DFT results

formula  space group  case  functional  volume [Å³/atom]  experimental value
Cu2Pa4O11  C2/c  -  DFT (r2SCAN)  15.9  -
triclinic CaAl2Si6O16  P1  -  DFT (r2SCAN)  14.1  -
hexagonal americium(III) iodide (AmI3)  P63/m  -  LDA+U  34.9  -
tetragonal FrLiHgTe2  I-4m2  -  SCAN  34.3  -
tavorite vanadium fluorophosphate  -  -  r2SCAN+rVV10  11.3  -
monoclinic Bi23MoAs8Te24  Cm  -  r2SCAN+rVV10  33.3  -
rhombohedral Ga2AlB2As5  R3m  R3m-ordered, unlike-pair fraction 10%  hybrid DFT (HSE06)  19.0  -
orthorhombic nickel ditelluride (NiTe2)  Pnnm  -  PET-OMat-S (machine-learned potential)  22.7  NiTe2 (P-3m1): volume = 22.94 Å³/atom (diffraction)
monoclinic Ca2Cu2Zn  C2/c  -  DFT (r2SCAN)  20.6  -
ZrSiSe4  C2/m  -  r2SCAN+rVV10  26.3  -
orthorhombic SrLaCuS3  Pnma  -  DFT (r2SCAN)  22.4  -
tetragonal YRuSi  P4/nmm  -  DFT (r2SCAN)  19.2  -
monoclinic Cs3Tb2US6  C2/m  -  r2SCAN+rVV10  29.4  -
triclinic In2SnS5  P1  -  r2SCAN+rVV10  28.5  -
rhombohedral copper monoxide (CuO)  R-3c  -  r2SCAN+U  12.9  CuO (C2/c): volume = 10.13 Å³/atom (diffraction)
RbNaHgF6  P312  -  HISS+SOC  19.5  -